{"formula": "VTi₃La₂O₁₀", "sg": "#119", "case": "(101)-oriented surface, terminated by O over La, O and VO and, on the other side, terminated by La over O", "xc": "r2SCAN meta-GGA", "mean E_surf [J/m2]": 1.22, "mean tensile surface stress τ (in-plane average) [N/m]": 1.6}
{"formula": "C₂₈H₁₂F₄N₄O₂S₂", "sg": "#2", "case": "3 GPa", "xc": "rVV10", "remark": "doubtful: the gap is so narrow that the bands may be inverted", "electron effective mass m* [m0]": 1.33}
{"formula": "molybdenum(III) oxide", "sg": "#167", "xc": "r2SCAN+U", "volume [Å³ per atom]": 12}
{"formula": "AlSr₂LiSi₂", "sg": "#72", "xc": "r2SCAN meta-GGA", "shortest Al–Si bond length [Å]": 2.60, "shortest Li–Si bond length [Å]": 2.74, "shortest Li–Sr bond length [Å]": 3.20}
{"formula": "PtFe₂Ta", "sg": "#119", "xc": "r2SCAN meta-GGA", "imaginary part of the interband dielectric function at 0.5 eV": 25, "imaginary part of the interband dielectric function at 0.75 eV": 28, "imaginary part of the interband dielectric function at 1 eV": 27, "imaginary part of the interband dielectric function at 1.25 eV": 23, "imaginary part of the interband dielectric function at 1.5 eV": 26, "imaginary part of the interband dielectric function at 2 eV": 25}
{"formula": "MgHgTe2", "sg": "R3m", "case": "(10-14) surface, ending in half a plane of MgHg over 2 Te, from the bulk band edges", "xc": "r2SCAN+rVV10", "VBM depth below vacuum [eV]": 5.7}
{"formula": "Ca2N2F", "sg": "C2/c", "xc": "HSE06 hybrid DFT", "computed bandgap [eV]": 0.0}
{"formula": "copper indium sulfide", "sg": "#10", "xc": "r2SCAN meta-GGA", "formation energy from the elements [eV atom⁻¹]": -0.6, "experiment": "CuInS2 (I-42d): formation enthalpy = -222 kJ/mol (from 902 to 1,110 K, by Knudsen-cell mass spectrometry)"}
{"formula": "PdY₈Ge₃Te₄", "sg": "#166", "xc": "r2SCAN+rVV10", "computed bandgap [eV]": 0.0}
{"formula": "ZnO(101̄0)/CaO(100)", "xc": "r2SCAN+rVV10", "work per unit area to separate the interface into two free surfaces [J/m2]": 1.16, "shortest nearest-neighbor distance across the interface [Å]": 2.05, "dipole-induced potential shift at the interface [eV]": 1.59}
{"formula": "Te₃Se₄", "sg": "#12", "xc": "HSE06 + spin-orbit coupling", "undoped Seebeck coefficient along the best-conducting direction at room temperature [μV K⁻¹]": 0, "undoped Seebeck coefficient along the best-conducting direction at 600 K [μV K⁻¹]": 1, "undoped Seebeck coefficient along the best-conducting direction at 900 K [μV K⁻¹]": 3, "S (undoped, second-best conducting axis, 300 K) [μV K⁻¹]": 5, "S (undoped, second-best conducting axis, 600 K) [μV K⁻¹]": 13, "S (undoped, second-best conducting axis, 900 K) [μV K⁻¹]": 24}
{"formula": "Ba2IrPdIn4", "sg": "Amm2", "xc": "r2SCAN meta-GGA", "C44 [GPa]": 23.3, "C55 [GPa]": 25.2, "C66 [GPa]": 45.8}